crystal; space group; system; theory; mean atomic volume [Å³ per atom]; experiment
Ca3YTi4O12; Pm; -; DFT (r2SCAN); 11; -
Mg2ZrRh4Ge; P4/mmm; -; DFT (r2SCAN); 15; -
K2Fe2(SO4)3; P212121; -; r²SCAN+U; 13; K2Fe2(SO4)3 (P213): volume = 13.18 Å³/atom (293 K, diffraction)
Ca2Cu3Zn4; Fmmm; -; DFT (r2SCAN); 17; -
ZrTeS4; Pmn21; -; r²SCAN+rVV10; 24; -
Rb2NaInF6; Fm-3m; -; DFT (r2SCAN); 16; -
ordered Ta0.5Nb0.5NiSi; Pmn21; 16 GPa; DFT (PBEsol); 12; -
NpTa2N4; Cmcm; -; DFT (r2SCAN); 12; -